At1 Fr1 Mn1 O6 (space group P312) / r²SCAN+U / in-plane (ab) hole effective mass: 21 m_e
Co1 Si2 Y2(010) (space group C2/m), 4.1 Å thick film / r2SCAN / work function: 3.55 eV
non-crystalline cobalt-tantalum (84 at.% Co and 16 at.% Ta) / r2SCAN (remark: a learned potential made the glass) / mass density ρ$_{m}$: 10.889 g/cc / formation energy relative to the pure elements: 0.065 eV per atom
Al1 As1 O4 (space group I4$_{1}$/amd) / PBEsol / Γ-point frequency of the computational cell's topmost phonon branch: 914.8 cm⁻¹
Ca1 Cu2 P2 Sr1(11$\bar{2}$0) (space group P$\bar{3}$m1), 4.0 Å thick film / HISS (remark: doubtful: this k-mesh is coarse for a metal) / E$_{vac}$ − E$_{VBM}$: 4.03 eV
Gd1 Na1 Se2 (space group R$\bar{3}$m), -2.4% (0001) biaxial strain / HSE06 / lowest optical phonon frequency at Γ (imaginary shown as negative): 109.4 cm⁻¹
BaCoSn3 (space group I4mm) / r2SCAN / logarithmic derivative of the magnetic moment with respect to volume: 12.8 / inverse volume compressibility: 55.2 GPa
B1 Ni2 Rh1 (space group Cmcm) / r2SCAN / elastic modulus c$_{11}$: 336 GPa / elastic modulus c$_{12}$: 224 GPa / elastic modulus c$_{13}$: 228 GPa / elastic modulus c$_{22}$: 353 GPa / elastic modulus c$_{23}$: 189 GPa / elastic modulus c$_{33}$: 311 GPa
Au2 Sc3 Zn7 (space group R$\bar{3}$m) / r2SCAN / formation energy from the elements: -0.41 eV per atom
In1 Sn1 Te1 (space group R$\bar{3}$m) / r²SCAN+rVV10 / cell volume per atom: 36.0 Å³ per atom
Na2LaIrH8 (space group P-3m1) / r2SCAN / hull distance: 54 meV per atom / crystal binding energy relative to isolated atoms: 3.15 eV per atom / mass per unit volume: 4.89 g/cc / formation energy per atom including spin-orbit coupling: -0.493 eV per atom
Mn1 Pd1 Pt1(100) (space group Pnma) / r2SCAN / work function: 4.52 eV
Ba2 Sn1(100) (space group Pnma), Ba-terminated, with Ba and 2 Sn beneath / r2SCAN / azimuthally averaged tensile surface stress: 0.9 N/m
Ag2 I4 Mo1 O14 (space group C2/c) / HSE06+D3 / formation energy from the elements: -0.52 eV per atom
Ir1 Ta8(110) (space group I4/mmm), 20.5 Å thick film / PET-OMAD-S (machine-learned potential) / specific surface energy: 2.87 J/m2
ordered SnS$_{0.2}$Se$_{0.8}$ (space group I4/m) / LDA / calculated bandgap: 0.00 eV
Ag3 Ga2 Mg2 (space group C2/m) / r2SCAN / 4d-projected local density of states at the Fermi level per eV per silver atom: 0.041 / 4s-projected local density of states at the Fermi level per eV per gallium atom: 0.039 / 4p-projected local density of states at the Fermi level per eV per gallium atom: 0.47
K1 Mg1 O4 V1 (space group Cmcm) / PET-OMAD-S (machine-learned potential) / lowest optical phonon frequency at Γ (imaginary shown as negative): -93.46 cm⁻¹
Bi1 Ge1 O5 Sb1 (space group Cm), +0.8% uniaxial strain parallel to [001] / r2SCAN / longest Ge bond length in the first coordination shell: 1.796 Å / average strain perpendicular to the loading direction: -0.138 %
TlCa2AcTe4 (space group P2/m) / r²SCAN+rVV10 / Tl 6s electron count per atom (filled states): 1.9 / occupied Tl 6s band center relative to the valence band maximum: -4.34 eV / Tl 6p electron count per atom (filled states): 1.2 / Ac 6d electron count per atom (filled states): 1.8 / Ac 5f electron count per atom (filled states): 0.4 / occupied Ac 5f band center relative to the valence band maximum: -3.10 eV
Mg2 Rh4 Si3 (space group Cmce) / r2SCAN / V$_{zz}$(Mg): -0.48 ×10²¹ V/m² / quadrupole asymmetry parameter for magnesium: 0.59 / unsigned quadrupole coupling constant (QCC) of Mg: 2.33 MHz / highest pure quadrupole resonance frequency of magnesium: 0.659 MHz
Cu2 Ga2 S1 Te3(110) (space group C2), Cu-terminated, with Te beneath, from the bulk band edges / HSE06 / surface electron affinity (EA): 3.85 eV
Cl1 Pt2 Te4 (space group R$\bar{3}$m) / r²SCAN+rVV10 / L*: 80 / a* coordinate in CIELAB color space: -1 / CIE b*: -3 / colour coordinate C* (CIELAB): 3
Co1 Sb1 Zn1 (space group F$\bar{4}$3m) / PBEsol (remark: without LO-TO splitting) / highest phonon wavenumber at q = 0 (without LO–TO splitting): 227 cm⁻¹
Cu3 Ge1 Zn1 (space group R$\bar{3}$m) / r2SCAN (remark: metallic, and in good metals electrons carry most of the heat) / bulk-to-shear modulus ratio: 2.20 / longitudinal acoustic velocity: 4.74 km/s / transverse wave speed c$_{T}$: 2.52 km/s / average sound speed v$_{avg}$: 2.82 km/s / Debye temp.: 349 K / minimum lattice thermal conductivity: 0.94 W/m-K
Bi2 O6 Ra1 (space group P$\bar{3}$1m) / r2SCAN / B$_{0}$: 75 GPa
Cu3 O6 S1 (space group P2$_{1}$) / HSE06 / maximum absolute site-projected moment within Cu spheres: 0.71 Bohr magnetons
Y3Co4Al4 (space group I-43m) / r2SCAN / elastic modulus c$_{11}$: 131 GPa / elastic modulus c$_{12}$: 56.8 GPa / elastic modulus c$_{44}$: 42.6 GPa
Cd1 S1(11$\bar{2}$0) (space group R3m), 4.1 Å thick film / r2SCAN / surface electron affinity (EA): 3.69 eV; vs observed: Cd1 S1 (P63mc): surface electron affinity 4.5 eV
double perovskite WMnBa2O6, 600 K / r²SCAN+U / median phonon mean free path for heat conduction: 6.4 nm / median v$_{g}$ (heat carriers): 2.6 km/s / median lifetime of heat-carrying phonons: 2.8 ps
Au2 Ca3 Pt1 (space group Cmmm) / r2SCAN / ⟨q$_{Bader}$⟩(Ca): 1.38 e / ⟨q$_{Bader}$⟩(Pt): -1.59 e / ⟨q$_{Bader}$⟩(Au): -1.28 e
CoPS3 (space group C2/m) / r²SCAN+D3 (remark: D3 may have made this false) / spin moment per Co atom: 2.44 Bohr magnetons; vs observed: ordered moment 3.36 μB (monoclinic layered, single crystal, for Co, 4 K, single-crystal neutron diffraction)